Q: What does r²SCAN+rVV10 give for trigonal La3CaCI3 [P-31m, No. 162]?
A: The magnetic moment is 0.00 μB/atom.

Q: What does DFT (PBEsol) give for rock-salt ZrC [Fm-3m] (-1.5% biaxial strain in the (001) plane)?
A: The average volume per atom is 12.4 Å^3/atom.
Experimentally, unstrained ZrC (Fm-3m) has a volume of 12.98 Å³/atom (298 K, diffraction).